DFT results

| Compound | Space group | System | Method | Remark | Volume [Å³/atom] | experiment |
|---|---|---|---|---|---|---|
| monoclinic ordered InSe₀.₂₅S₀.₇₅ | Cm | - | rVV10 | - | 28 | - |
| tetragonal Cd₃SnSeTe₃ | P4/mmm | - | HSE06 | - | 28 | - |
| ceria (CeO₂) | Fm-3m | - | LAK | - | 14 | volume 13.20 Å³/atom (diffraction) |
| orthorhombic SrLi₂Pt | Cmcm | - | SOGGA | - | 22 | - |
| Cu3AsO4 | I-42m | - | r²SCAN | - | 12 | - |
| tetragonal Pd₂AgSn | P4/mmm | - | SCAN+rVV10 | - | 17 | - |
| LaCu1.5Pd0.5Si2 | I4/mmm | random alloy | r²SCAN | - | 17 | - |
| TiV2O7 | C2/m | - | r²SCAN | - | 12 | - |
| wurtzite CdS | P6₃mc | at 3 GPa | Stillinger-Weber (force field) | - | 24 | CdS (P63mc) at ambient pressure: volume 25.12 Å³/atom (diffraction) |
| alpha-Na₂CO₃ | - | - | PBEsol | - | 12 | Na2CO3 (C2/m): volume 11.52 Å³/atom (diffraction) |
| orthorhombic ordered Cd₀.₅Hg₀.₅S | Pna2₁ | - | PBEsol | - | 25 | - |
| monoclinic ordered PbTe₀.₆S₀.₂Se₀.₂ | Cm | - | rMS-RPBEl | - | 32 | - |
| Ti2InC | P63/mmc | - | HSE06+D3 | - | 14 | - |
| triclinic Zn₇FeTa₈O₂₈ | P1 | - | r²SCAN | - | 12 | - |
| cubic SrScRh₄ | F-43m | - | r²SCAN | - | 18 | - |
| tetragonal BaMgAg | P4/nmm | - | PBEsol | - | 30 | - |
| orthorhombic BaCa₅Mg₆ | Cmmm | - | r²SCAN | - | 33 | - |
| rhombohedral Ca₂Pt₆ZnB | R-3m | - | r²SCAN | - | 18 | - |
| triclinic RbCrSnSe₄ | P1 | P1 order with 56% unlike pairs | PBEsol | - | 29 | - |
| monoclinic Cs₂NaInI₄ | P2/m | - | PBEsol | - | 45 | - |
| trigonal Hg₅ZnSe₂Te₄ | P3m1 | - | PBEsol | doubtful: two programs disagree under PBEsol | 31 | - |
| tetragonal Au₃Cu | P4/mmm | - | TPSS | - | 16 | Au3Cu (Pm-3m): volume 15.58 Å³/atom (diffraction) |
| tetragonal HfSiO₄ | I4₁/amd | - | PBEsol | - | 11 | volume 10.73 Å³/atom (diffraction) |
| monoclinic CaGaH₅ | P2₁ | - | r²SCAN | - | 11 | - |
| tetragonal BaPr₂CoS₅ | I4/mcm | - | r²SCAN | - | 24 | volume 23.23 Å³/atom (diffraction) |
| HfZr | P4/mmm | - | r²SCAN+rVV10 | - | 23 | - |
| tetragonal CaCuSb | P4/nmm | - | LDA | - | 21 | CaCuSb (P63/mmc): volume 23.29 Å³/atom (diffraction) |
| ZnNbF6 | C2/m | - | r²SCAN | - | 14 | - |
| triclinic Ni₅(SeO₃)₄Br₂ | P-1 | - | r²SCAN+U | - | 15 | volume 14.56 Å³/atom (293 K, diffraction) |
| trigonal Ag₃PO₄ | P-3m1 | - | HSE06 | - | 15 | Ag3PO4 (P-43n): volume 13.68 Å³/atom (diffraction) |
| triclinic ZnAs₂F₁₂ | P-1 | - | PET-MAD-S 1.6+D3(BJ) (machine-learned potential) | - | 12 | - |
| hexagonal Ti₄AuC₂Sb | P-6m2 | - | r²SCAN | - | 14 | - |